CaMgPH (#129) by HSE06 -> D_calc 2.289 g cm⁻³, mean nearest-neighbour distance 2.450 angstrom, a-axis lattice constant 4.077 angstrom, c lattice constant 8.410 angstrom, average nearest-neighbor distance at the 4-coordinate P site 2.562 angstrom
Zr0.762W0.238S2 (#164), disordered solid solution by HSE06 -> calculated E_gap 0.5 eV
HfScIr2 (#225) by r2SCAN -> D_calc 14.79 g cm⁻³, mean nearest-neighbour distance 2.809 angstrom, a-axis lattice constant 6.488 angstrom, average nearest-neighbor distance at the 8-coordinate Sc site 2.809 angstrom
Mg2NiAu4 (#139) by HSE06 (remark: without LO-TO splitting) -> highest Γ-point phonon frequency 281 1/cm
magnesium orthogermanate (Mg2GeO4) (#74) by r2SCAN -> cell volume per atom 10 Å^3/atom; vs measured: Mg2GeO4 (Fd-3m): volume = 10.01 Å³/atom (diffraction)
Sc2ZnGa9 (P4/mmm) by r2SCAN -> real part of the relative permittivity at 633 nm -30, imaginary relative permittivity (2nk) at 633 nm 36
RbBiSe2 (#166) by WC -> ΔHf -0.8 eV/atom
Ge3Se2S (#12) by r2SCAN -> L* 87, redness (a*) -4, b* value -2, colour coordinate C* (CIELAB) 5
gold (Au), ε_[110] = +1.2%, uniaxial by r2SCAN+D3(BJ) -> cell volume per atom 17 Å^3/atom; vs measured: unstrained Au (Fm-3m): volume = 16.96 Å³/atom (diffraction)
TaV5Rh2 (#115), +2% isotropic strain within the (001) plane by r2SCAN -> out-of-plane strain normal to (001) -1.130 %
Ba3TiO5 (#130) by r2SCAN -> ΔHf -3.2 eV/atom
M'-lutetium orthotantalate (#13), tantalum vacancy (V(Ta)), Δμ at the growth limit of lowest defect ΔHf by r2SCAN with HSE06 band edges (remark: further charges may be stable) -> E_form at the VBM (q = +3) 3.25 eV, E_form at the VBM (q = 0) 6.08 eV, E_form at the VBM (q = -1) 8.23 eV, E_form at the VBM (q = -2) 11.13 eV, E_form at the VBM (q = -3) 13.99 eV, E_form at the VBM (q = -4) 16.52 eV
NiAu2Zn2 (#12) by r2SCAN -> principal EFG component Vzz at the Ni site 3.11 ×10²¹ V/m², nickel electric field gradient (EFG) asymmetry parameter 0.73, modulus of the nickel nuclear quadrupole coupling e²Qq/h 12.2 MHz, Ni NQR frequency ν_NQR (highest line) 6.60 MHz, principal EFG component Vzz at the Zn site -1.85 ×10²¹ V/m², zinc electric field gradient (EFG) asymmetry parameter 0.41
Al2Te5 (#12), neutral tellurium vacancy (V(Te)), under Te-rich conditions, 4i site with fractional coordinates 0.41, 0, 0.12 by r2SCAN+rVV10 -> formation energy before geometry optimization 2.36 eV, net moment change 0.0 μB
Ni2IrGa3 (P-3m1) by r2SCAN -> cell volume per atom 13 Å^3/atom
L12 Fe3Pt, vanadium at the iron position, substitution level 1/24 by PBEsol (remark: doubtful) -> a-axis lattice constant 3.669 angstrom, average distance from the dopant site to its 12 nearest neighbors 2.588 angstrom, volume change per atom -0.337 %